Within HSE06, a neutral Sn vacancy (5-fold site) in Sn₃GaRh₄La₂ (P-4m2, no. 115) (30-atom host supercell) is found to have a density of states within about 0.4 eV of the Fermi level of 0.508 states/eV per atom.
Within r²SCAN, substitutional Hg on the Ga site in GaAuSc (P-6m2, no. 187) (1 in every 12 substituted) is found to have a density of states within about 0.4 eV of the Fermi level of 0.438 states/eV per atom.
InGeSb (P213) (on the lattice of AuGeSb) was studied in BEEF-vdW, where its density of states within about 0.4 eV of the Fermi level equals 0.528 states/eV per atom.
Within vdW-DF, HfNb3Pt8 (Immm) is found to have a density of states within about 0.4 eV of the Fermi level of 0.425 states/eV per atom.
Within r²SCAN, substitutional As on the Te site (next to 3 Ti) in PtTiTe₄ (P-3m1, no. 164) (1 in every 16 substituted) (remark: doubtful) is found to have a density of states within about 0.4 eV of the Fermi level of 0.326 states/eV per atom.
Within HSE06, Ru4Cu3NiP4 (P-43m) (remark: doubtful) is found to have a density of states within about 0.4 eV of the Fermi level of 0.302 states/eV per atom.
Ni₃RuSi₈ (Fmmm, no. 69) was studied in HSE06, where its density of states within about 0.4 eV of the Fermi level equals 0.172 states/eV per atom.
Within rVV10, W₃NbSe₇Te (P3m1, no. 156) (uniaxial [1-100] strain of +3%, laterally clamped) is found to have a density of states within about 0.4 eV of the Fermi level of 0.267 states/eV per atom, an energy relative to the unstrained cell of 8.146 meV/atom and a uniaxial stress, positive in tension of 3.976 GPa.
Rh₂UGe₂ (I4/mmm, no. 139) (+2.4% strain applied along the [100] axis) was studied in r²SCAN, where its density of states within about 0.4 eV of the Fermi level equals 0.796 states/eV per atom, its spin polarisation near the Fermi level equals 26.09 %, its largest spin moment on one atom equals 2.622 μB, its energy relative to the unstrained cell equals -8.545 meV/atom and its uniaxial stress, positive in tension equals 3.739 GPa.
Zr substituting for Ir in B2 IrAl (Pm-3m) (1 in 16) was studied in r²SCAN, where its density of states within about 0.4 eV of the Fermi level equals 0.425 states/eV per atom.
A neutral Nb vacancy (next to 4 Ir and 8 Ru) in Ir₂Ru₇Nb₃ (P-4m2, no. 115) (48-atom host supercell) was studied in HSE06 (remark: doubtful: the average over energy may be far from the value at the Fermi level itself, and can even change the other way), where its density of states within about 0.4 eV of the Fermi level equals 0.812 states/eV per atom.
Substitutional Rh on the Co site (site 1 of 2) in Cu₉Co₄Ru (P-6m2, no. 187) (x_Rh = 25%) was studied in PBEsol+SOC, where its density of states within about 0.4 eV of the Fermi level equals 0.861 states/eV per atom, its net spin moment of the cell equals 4.768 μB, its largest spin moment on one atom equals 1.601 μB and its largest orbital moment on one atom, in size equals 0.071 μB.
Within GFN1-xTB (tight binding), Ge5Si7C4 (Pm) (at 15 GPa) is found to have a density of states within about 0.4 eV of the Fermi level of 0.120 states/eV per atom.
Within PBEsol, substitutional Mn on the Ni site (next to 4 Fe and 8 Ni) in Ni₇Pt₂Fe₃ (P4/mmm, no. 123) (1 in every 28 substituted) is found to have a density of states within about 0.4 eV of the Fermi level of 0.932 states/eV per atom, a spin polarisation near the Fermi level of -51.24 %, a net spin moment of the cell of 59.73 μB and a largest spin moment on one atom of 3.064 μB.
Within HSE06, Ni2SbTe3 (P-3m1) is found to have a density of states within about 0.4 eV of the Fermi level of 0.405 states/eV per atom.
Cu3Au-type Pt₃Cr was studied in HISS, where its density of states within about 0.4 eV of the Fermi level equals 0.824 states/eV per atom, its spin polarisation near the Fermi level equals 43.95 % and its largest spin moment on one atom equals 3.594 μB. Experiment gives it an ordered moment of 2.88 μB (for Cr, polarized neutron diffraction).
W₂NbC₃ (P-6m2, no. 187) was studied in optB88-vdW, where its density of states within about 0.4 eV of the Fermi level equals 0.393 states/eV per atom.
Within SCAN, Ni₄TiHf (F-43m, no. 216) is found to have a density of states within about 0.4 eV of the Fermi level of 0.984 states/eV per atom.
Hf2S (P-3m1) was studied in PBEsol, where its density of states within about 0.4 eV of the Fermi level equals 0.335 states/eV per atom and its highest zone-centre vibration of the computed cell equals 360.4 cm⁻¹.
Au₂Cr (Pnma, no. 62) was studied in LDA (remark: not the ground state), where its density of states within about 0.4 eV of the Fermi level equals 0.959 states/eV per atom, its spin polarisation near the Fermi level equals 45.80 % and its largest spin moment on one atom equals 3.330 μB.
Within PBEsol, a neutral Sb vacancy in SnCo₄Sb₁₂ (Im-3, no. 204) (34-atom host supercell) is found to have a density of states within about 0.4 eV of the Fermi level of 0.253 states/eV per atom.
Pb substituting for Ge (site 2 of 4) in La2NiCuGe4 (C2) (1 in 16) was studied in r2SCAN+rVV10+SOC, where its density of states within about 0.4 eV of the Fermi level equals 0.339 states/eV per atom.
Sb substituting for Ga in Ti2GaN (P63/mmc) (1 in 8) was studied in r²SCAN, where its density of states within about 0.4 eV of the Fermi level equals 0.440 states/eV per atom.
ZnAg₂O₄ (Fd-3m, no. 227) (at the lattice parameters of Cu₂ZnO₄) was studied in LDA (remark: doubtful: a missing or small moment may come from starting with too little spin, or none), where its density of states within about 0.4 eV of the Fermi level equals 0.977 states/eV per atom.